First-principles data

- YVB4 (space group P6/mmm): PET-OMAD-S (machine-learned potential) entropy at 298.15 K 75.00 J/(mol K)
- LuTaP2 (space group P63/mmc): r2SCAN, harmonic ratio of the lowest phonon gap's upper edge to its lower by r2SCAN (1 if there is no gap) 1.62, zero-point energy by r2SCAN 41.0 meV per atom, vibrational entropy at 298 K by r2SCAN 113.6 J/(mol K)
- Mg3NiAl3Ge2 (space group P-62m): DFT (r2SCAN) energy above hull 67 meV/atom, cohesive energy 3.44 eV/atom, states at Fermi level 0.17 per eV per atom, unenhanced Sommerfeld coefficient 3.60 mJ/(mol K²), density 3.93 g/cm³
- CoCu2Al2 (space group I4mm), (110) surface, 6.3 Å film: PBEsol+DMFT electronic heat capacity coefficient γ 19.080 mJ/(mol K²)
- Ti3V3Pt2 (space group R32): PBEsol+DMFT electronic heat capacity coefficient γ 17.952 mJ/(mol K²)
- Hf2Co3Ni4 (space group C2/m), -1.6% biaxial strain in the (010) plane: PBEsol+DMFT electronic heat capacity coefficient γ 49.824 mJ/(mol K²)
- SrPtGa4 (space group Cmcm): DFT (r2SCAN) energy above hull 79 meV/atom, cohesive energy 3.73 eV/atom, states at Fermi level 0.28 per eV per atom, unenhanced Sommerfeld coefficient 4.02 mJ/(mol K²), density 7.93 g/cm³, formation energy with spin-orbit coupling -0.584 eV/atom
- ZrTa2S6 (space group P-31m): a learned potential, harmonic, at constant volume, without any electrons' part, on a structure that the potential relaxed and DFT didn't harmonic heat capacity at 298 K by a learned potential 199.8 J/(mol K)
- 2H graphite (C): r2SCAN+rVV10 energy above hull 0.0 meV/atom, cohesive energy 7.71 eV/atom, states at Fermi level 0.004 per eV per atom, unenhanced Sommerfeld coefficient 0.009 mJ/(mol K²), density 2.29 g/cm³ [measured: cohesive energy 7.4279 eV per atom (graphite-2H, 298 K, enthalpy of atomisation from thermochemical data), Sommerfeld coefficient 0.0138 mJ/(mol K²) (below 1.2 K, from the heat capacity, on natural Madagascar graphite), density 2.3 g/cm³ (graphite, HOPG)]
- RuAl (space group R-3m): PBEsol+DMFT electronic heat capacity coefficient γ 4.570 mJ/(mol K²)
- Fe4CoGa5 (space group P4/mmm), -2% biaxial strain in the (001) plane: PBEsol+DMFT electronic heat capacity coefficient γ 54.87 mJ/(mol K²)
- Sc2V3Ge4 (space group Pnma): DFT (r2SCAN) energy above hull 0.0 meV/atom, cohesive energy 4.86 eV/atom, states at Fermi level 0.37 per eV per atom, unenhanced Sommerfeld coefficient 7.83 mJ/(mol K²), density 6.13 g/cm³